Computed values

## PtCuAl4 (I422)
SevenNet-l3i5 (machine-learned potential) results
E_f: -0.5 eV per atom

## Sc₂ZrIn (P4/mmm, tetragonal), compare: mixture
GGA-PBEsol results
V_PBEsol: 21.73 A^3/atom
formation energy calculated with the PBEsol functional: -0.295 eV per atom
largest atomic magnetic moment calculated with the PBEsol functional: 0.00 μ_B

## Ti₄RuB₂ (Cmmm, orthorhombic)
r²SCAN results
mass per unit volume: 5.91 g/cm3
decomposition energy (negative if stable): 22 meV per atom
cohesive energy per atom: 6.07 eV per atom
density of states at the Fermi level: 0.68 per eV per atom

## Cs₂Be₂O₃ (P2₁/c, monoclinic)
r²SCAN results
net magnetic moment μ: 0.0 μB/atom

## Ag2BaGeS4 (I-42m)
r2SCAN+rVV10 results
average volume per atom: 23 A^3/atom
lab value: volume 23.36 Å³/atom (diffraction)

## zinc-blende GaAs (F4̄3m, cubic), at a pressure of 2 GPa
PBE+D3 results
computed direct gap Eg,dir: 0.543 eV
lab value: GaAs (sphalerite, F-43m) at ambient pressure: band gap 1.43 eV (at Γ)

## ZnSiN₂ (P3m1, trigonal), ε_biax = -1% in the (0001) plane
GGA-PBEsol results
speed of sound (longitudinal, polycrystalline): 8.146 km/s
polycrystalline shear wave velocity: 4.442 km/s
θD from the mean sound velocity: 678.8 K

## Ag₃V₂F₁₄ (C2/m, monoclinic)
r2SCAN+U results
mass per unit volume: 3.08 g/cm3
decomposition energy (negative if stable): 66 meV per atom
density of states at the Fermi level: 0.04 per eV per atom

## ordered PtTe₀.₅Se₁.₅ (P2/m, monoclinic), ε_biax = +2% in the (001) plane
PBE+D3(BJ) results
computed band gap: 0.0 eV

## YTeCl (P2₁/m, monoclinic)
vdW-DF-cx results
E_f: -1.8 eV per atom

## AlCl₃ (C2/m, monoclinic), two-dimensional structure, 2L
rev-vdW-DF2 results
cleavage energy Ecl: 0.2 J/m^2

## Gd₂AlBC₂ (R3̄m, rhombohedral)
r²SCAN results
E_f: -0.3 eV per atom

## zinc-blende AlP, ε_biax = +1% in the (001) plane
r²SCAN results
average volume per atom: 21 A^3/atom

## LaWN₃ (R3c, rhombohedral)
DD-r2SCANH with spin-orbit coupling results
lowest direct band-to-band transition energy minus band gap in DD-r2SCANH: 0.25 eV

## Na4BaCS (P-6m2)
SevenNet-l3i5 (machine-learned potential) results
average volume per atom: 26 A^3/atom

## rock-salt TaC, ε_biax = +0.8% in the (001) plane
GGA-PBEsol results
(ρλ)_ab: 6.960 10⁻¹⁶ Ω m²
ρ0λ along c: 7.009 10⁻¹⁶ Ω m²
strain energy: 3.556 meV per atom
direction-averaged in-plane stress σip (positive for tension): 6.435 GPa